Computed values

[PBEsol] CuAu-ordered GaAlN₂ in P-4m2: calculated energy band gap = 2.80 eV
[N12] C₁₆H₄I₄N₄ in P-1, at 1.5 GPa: calculated energy band gap = 1.16 eV
[B1WC] C₁₈H₈N₄O₂ in C2/m: calculated energy band gap = 2.76 eV
[r2SCAN+U] FeThF₆ in I4/mmm: calculated energy band gap = 3.36 eV
[HSE06] C₁₄H₂₀N₂O₃S in P-1: calculated energy band gap = 4.09 eV
[PBEsol] Fe₅B₂Si in I4/mcm, +2.4% uniaxial strain along [100], other dimensions held: calculated energy band gap = 0.00 eV; vs experiment: unstrained Fe5B2Si (I4/mcm): band gap 0 eV (metallic, no gap)
[HSE06] Na₂Cr₂VSe₆ in C2/m: calculated energy band gap = 0.00 eV
[HSE06] orthorhombic SmTiO₃ (remark: 4f levels left out): calculated energy band gap = 2.03 eV